| composition | unit cell volume [Å³], experimental |
|---|---|
| NdAuSn (CaIn2 type, P63/mmc, Z = 2, X-ray powder diffraction) | 145.2 |
| BaTiO3 (tetragonal, P4mm, 5 atoms per cell, bulk) | 64.32 |
| Yb5Co4Ge10 (Sc5Co4Si10 type, P4/mbm, Z = 2, single crystal, 298 K, single-crystal XRD) | 660.8 |
| PbS2O3 (Pbca, 48 atoms per cell, 293 K, diffraction) | 800.4 |
| CaNi2 (MgCu2 type, Fd-3m, 24 atoms per cell, X-ray diffraction) | 379.3 |
| K2NbAgS4 (Fddd, 64 atoms per cell, diffraction) | 1768 |
| HgSe (zincblende, F-43m, Z = 4, 300 K) | 225.4 |
| BaFe12O19 (magnetoplumbite, P63/mmc, Z = 2) | 696.7 |
| H16PbC4Br4N2O2 (Pbcn, Z = 4, 293 K, diffraction) | 1458 |
| PrTl (CsCl type, Pm-3m, Z = 1) | 57.51 |
| NbGeIr (Pnma, 12 atoms per cell, diffraction) | 186.2 |
| K2Pd(OH)6 (R-3, hexagonal axes, Z = 3, X-ray diffraction) | 449.1 |
| CdI2 (CdI2 type, P-3m1, 3 atoms per cell) | 107.1 |
| BaU6O23 (Pna21, Z = 4, diffraction) | 2602 |
| AlN (P63mc, Z = 2) | 41.72 |
| Yb2S3 (E-type (α-Al2O3 type), R-3c, hexagonal axes, 30 atoms per cell) | 717.4 |
| C14H19NO5 (P1, Z = 1, 296 K, diffraction) | 371.6 |
| Na3UF8 (tetragonal, I4/mmm, Z = 2) | 327.3 |
| Y4CdPt (F-43m, 96 atoms per cell, Guinier powder X-ray diffraction) | 2557 |
| Sr3PbO (Pm-3m, Z = 1, diffraction) | 136.6 |
| Ti2O3 (Pnma, 20 atoms per cell, powder, synchrotron X-ray diffraction) | 181.1 |
| H5C5INCl (P-1, 26 atoms per cell, 295 K, diffraction) | 374.9 |
| Tl2Ba2CaCu2O8 (I4/mmm, 30 atoms per cell) | 434 |
| SrSn3 (Mg3In type, R-3m, hexagonal axes, Z = 12) | 1377 |